DFT results

## GeSe, two-dimensional structure, parallel-stacked bilayer, Ge on top of Se
LDA results
binding energy per unit area between the two layers: 0.087 J m⁻²

## MnPd2Cl6 (space group P-31m)
r2SCAN+U+rVV10 results
computed direct band gap: 1.38 eV

## Cu2ZnSnS4 (space group I-4), -3% uniaxial strain along [001]
GGA-PBEsol results
a-axis length: 5.441 Å
cell parameter along the c axis: 10.44 Å
mass density: 4.723 g/cm^3
average distance from each atom to its closest neighbor: 2.298 Å
shortest bond length from Sn to its first coordination sphere: 2.440 Å
distance from Sn to its farthest first-shell neighbor: 2.440 Å
experiment: unstrained Cu2ZnSnS4 (kesterite, I-4): density 4.547 g/cm³ (powder, X-ray density, X-ray diffraction); unstrained Cu2ZnSnS4 (tetragonal, I-4): a = 5.42, c = 10.892 Å

## rhombohedral KAcTi$_{2}$O$_{6}$ (potassium actinium titanium oxide) (space group R3m, No. 160)
r2SCAN+rVV10 results
net magnetization: 0.00 μ_B/atom

## tetragonal Na$_{2}$ZnSnS$_{4}$ (sodium zinc tin sulfide) (space group I$\bar{4}$, No. 82)
HSE results
computed direct band gap: 3.13 eV
experiment: band gap 3.1 eV (tetragonal)

## trigonal KHgBi intermetallic (space group P3m1, No. 156)
HSE06 with spin-orbit coupling results
energy gap E$_{g}$ from HSE06 with spin-orbit interaction: 0.72 eV

## cotunnite-type MnF$_{2}$ (space group Pnma, No. 62)
r2SCAN+U+rVV10 results
formation enthalpy: -2.91 eV per atom
experiment: MnF2 (P42/mnm): formation enthalpy -190 kcal/mol (298 K)

## trigonal Gd$_{4}$NH$_{4}$ (space group P$\bar{3}$m1, No. 164)
r²SCAN results
formation enthalpy: -0.86 eV per atom

## beta-Li$_{3}$Sb, uniaxial strain ∥ [110]: +1.6%
GLLB-SC results
effective mass of electrons: 0.37 mₑ

## rhombohedral Sb$_{2}$Te$_{3}$, temperature: 600, doping: 21
r²SCAN results
two-signed S(600 K): 0 μV/K

## Nb3Sb (space group Pm-3n), -1.2% uniaxial strain along [001]
PET-MAD-S 1.6 (machine-learned potential) results
mean atomic volume: 18.4 Å^3/atom
experiment: unstrained Nb3Sb (Pm-3n): volume 18.19 Å³/atom (diffraction)

## LaIr2B2 (space group Fddd), (011) surface
GGA-PBE results
work function Φ: 2.73 eV

## wurtzite BeO (space group P63mc)
PBE+D3(BJ) results
directionally averaged hole effective mass (harmonic mean): 1.041 mₑ

## rhombohedral Li$_{3}$Ga$_{2}$ intermetallic (space group R$\bar{3}$m, No. 166)
revPBE results
electronic DOS in a window of about ±0.2 eV centered on the Fermi energy: 0.184 states/eV per atom

## AgHg2Br5 (space group Cm)
r2SCAN+rVV10 results
net magnetization: 0.00 μ_B/atom

## monoclinic NaLi$_{2}$NbO$_{4}$ (sodium lithium niobium oxide) (space group P2$_{1}$/m, No. 11)
r²SCAN results
formation enthalpy: -2.52 eV per atom